Experimental results

formula	unit cell volume (measured) [Å³]
TbCo2Si2 (ThCr2Si2 type, I4/mmm, 10 atoms per cell, powder, X-ray diffraction)	149.1
K2In12Se19 (R-3, hexagonal axes, 198 atoms per cell, diffraction)	5848